Computed values

## rock-salt YS (space group Fm-3m)
GGA-PBEsol results
average volume per atom: 20 Å^3/atom
experiment: volume = 20.65 Å³/atom (diffraction)